* Ho2AgBiO6 in R3: r²SCAN (remark: 4f levels left out) computed band gap Eg 0.94 eV
* Ba2CaWO6 in I4/m: DD-r2SCANH with spin-orbit coupling computed band gap Eg 5.27 eV [experiment: optical gap 3.6 eV (at room temperature, from the onset of optical absorption)]
* WCo2Ag in No. 123: PBE computed band gap Eg 0.00 eV
* GaBrCl2 in No. 12: HSE06 computed band gap Eg 4.83 eV
* hexagonal GeSb4Te7, -1% strain applied along the [0001] axis: HSE06@PBE (remark: doubtful: the step to a band edge, which was taken from another method's bands, may not hold here) computed band gap Eg 0.23 eV [experiment: GeSb4Te7 (amorphous): optical gap 0.5 eV (film, optical transmission)]
* Ru2Al3 in No. 139: LAK computed band gap Eg 0.00 eV
* B1 RbCl, at p = 0.5 GPa: HSE06@PBE computed band gap Eg 6.43 eV [experiment: RbCl (rocksalt, Fm-3m) at ambient pressure: band gap 8.2 eV (80 K, direct, Γ15(3/2)-Γ1 interband threshold, optical absorption)]
* 3C-SiC, -3% strain applied along the [001] axis: GFN1-xTB (tight binding) computed band gap Eg 1.72 eV [experiment: unstrained SiC (3C, F-43m): band gap 2.2 eV (298 K)]